First-principles data

Calculations on CaLuYO4 (Pnma) with an estimate of Ce³⁺'s light (PBEsol ΔSCF and a learned potential's force constants) yield an estimated Ce³⁺ Stokes shift of 0.27 eV and an estimated FWHM of each of the two Ce³⁺ emission bands at 300 K of 224 meV.
Calculations on Ca4NF5 (Immm) (site: Ca1) with an estimate of Ce³⁺'s light (r2SCAN+U ΔSCF and a learned potential's force constants) yield an estimated Ce³⁺ Stokes shift of 0.52 eV and an estimated FWHM of each of the two Ce³⁺ emission bands at 300 K of 294 meV.